Calculated properties

full-Heusler Co2FeAl
functional: DFT-r2SCAN
atomic volume: 11.3 Å³ per atom

LaEu2Al6Ge6 [P-31m]
functional: PET-OMat-S (machine-learned potential)
atomic volume: 22.5 Å³ per atom

LaAu2Si2 [I4/mmm]
functional: SOGGA
atomic volume: 19.3 Å³ per atom
experiment: volume = 19.15 Å³/atom (diffraction)

Nb2MoFe [P4/mmm]
functional: DFT-r2SCAN
atomic volume: 15.8 Å³ per atom

Sr3NiAu [C2/m]
functional: DFT-r2SCAN
atomic volume: 34.8 Å³ per atom

FrPdH [Cmcm]
functional: DFT-r2SCAN
atomic volume: 27.6 Å³ per atom

Sc2Se2S [Fddd]
functional: DFT-r2SCAN
atomic volume: 23.2 Å³ per atom

SnSe (stannous selenide) [Imm2]
functional: rev-vdW-DF2
atomic volume: 27.3 Å³ per atom
experiment: SnSe (Fm-3m): volume = 27.27 Å³/atom (diffraction)

Pd2RuF8 [C2/m]
functional: DFT-r2SCAN
atomic volume: 13.2 Å³ per atom

full-Heusler NbFe2Al
functional: DFT (LDA)
atomic volume: 12.2 Å³ per atom

CrPt8Ga2 [C2/m]
functional: DFT-r2SCAN
atomic volume: 15.0 Å³ per atom

CdAsP [I212121]
functional: DFT-r2SCAN
atomic volume: 23.9 Å³ per atom

Sr0.75Ca2.25SiO [Pnma], random-alloy phase
functional: r2SCAN+rVV10
atomic volume: 21.7 Å³ per atom

V3Mo [Cmcm]
functional: DFT-r2SCAN
atomic volume: 13.8 Å³ per atom

WSSe [P-6m2], +1% biaxial strain in the (0001) plane
functional: GFN1-xTB (tight binding)
remark: doubtful: it relaxed to a cell whose proportions differ from the given one's by over 8%
atomic volume: 18.2 Å³ per atom

HfO2 (hafnium(IV) oxide) [Pbcn]
functional: DFT-r2SCAN
atomic volume: 12.5 Å³ per atom
experiment: HfO2 (P21/c): volume = 11.53 Å³/atom (diffraction)